{"compound": "Ca3PbH2", "space_group": "Cmcm", "system": "holes", "method": "HSE06 + SOC", "S (600 K, doping 1e+18 cm⁻³) [uV/K]": -3, "S (600 K, doping 1e+19 cm⁻³) [uV/K]": 263, "S (600 K, doping 1e+20 cm⁻³) [uV/K]": 146, "S (600 K, doping 1e+21 cm⁻³) [uV/K]": 85}
{"compound": "Bi2Ga2Cr2O9", "space_group": "Pbam", "method": "r2SCAN+U", "B/G": 1.86, "longitudinal wave velocity [km s⁻¹]": 5.16, "transverse acoustic velocity [km s⁻¹]": 2.89, "average acoustic velocity [km s⁻¹]": 3.22, "Debye temperature (ΘD) [K]": 407, "minimum lattice thermal conductivity [W/(m K)]": 1.1}
{"compound": "SrCa2YRh", "space_group": "P4/mmm", "method": "r2SCAN", "rigidity modulus [GPa]": 18.0, "E [GPa]": 45.8, "Poisson's ratio (μ)": 0.28, "density [g/cc]": 3.40, "bulk modulus [GPa]": 33.4, "AU": 0.43}
{"compound": "B1 rubidium hydride", "lab value": "volume 27.50 Å³/atom (diffraction)", "method": "r2SCAN0", "volume per atom [Å³/atom]": 26.9}